Simulation summary

Formula; Space group; Case; Theory; Result; measured
BaZnPb; P6₃/mmc; -; DFT (r2SCAN); mean atomic volume 33.0 A^3/atom; volume = 32.34 Å³/atom (diffraction)
CsS; Immm; -; DFT (PBE); total magnetic moment per atom 0.00 μB/atom; -
B2 ruthenium aluminide; -; (001) in-plane biaxial strain of -1%; DFT (r2SCAN); "D(E) averaged from about 0.2 eV below to about 0.2 eV above EF 0.732 states/eV per atom; mean Fermi velocity ⟨vF⟩ 5.925 10⁵ m/s; direction-averaged ωp 8.120 eV; unscreened plasma energy in the basal plane 8.105 eV; bare c-axis plasma frequency ωp,c 8.150 eV; direction-averaged ρλ 5.518 10⁻¹⁶ Ω m²"; -
LiTaOsSn; F4̄3m; -; DFT (r2SCAN); "density 13.07 g/cm^3; cohesion energy 5.57 eV/atom"; -